According to hybrid DFT (HSE06), Sb$_{3}$O$_{4}$F (space group Cc) has a calculated band gap of 3.55 eV.
According to r2SCAN+rVV10, Zr$_{2}$Ir$_{2}$GaAl (space group P-6m2) has a calculated band gap of 0.00 eV.
At the hybrid DFT (HSE06) level, SrRuO4 (space group P2/c) shows a calculated band gap of 2.07 eV.
According to HSEsol, TaMnPt$_{2}$ (space group Fmmm) has a calculated band gap of 0.00 eV.
At the DFT-PBEsol level, Mg$_{2}$AgAlTe$_{4}$ (space group I-42m) (-0.5% (100) biaxial strain) shows a calculated band gap of 1.66 eV.
According to DFT (r2SCAN), Y$_{3}$Sb$_{2}$S (space group P-3m1) has a calculated band gap of 0.00 eV.
According to vdW-DF2, WAlO$_{4}$ (space group Cmmm) (-4.5% [001] uniaxial strain) has a calculated band gap of 0.00 eV.
At the hybrid DFT (HSE06) level, TiIn$_{31}$P$_{32}$ (space group P-43m) shows a calculated band gap of 1.45 eV.
According to hybrid DFT (HSE06), NaLiSeO$_{4}$ (space group F-43m) has a calculated band gap of 5.22 eV.
At the HSE06+D3(BJ) level, V$_{4}$Se$_{4}$Br$_{3}$Cl (space group Cm) shows a calculated band gap of 1.12 eV.
At the BEEF-vdW level, Ba$_{2}$YInSe$_{5}$ (space group Cmc2$_{1}$) shows a calculated band gap of 1.17 eV. As measured, it has a band gap of 2.31 eV (powder, diffuse reflectance).
At the hybrid DFT (HSE06) level, a (11-20)-oriented In$_{3}$PSb$_{2}$ surface (space group P-3m1) (6.0 Å thick film) shows a calculated band gap of 0.00 eV.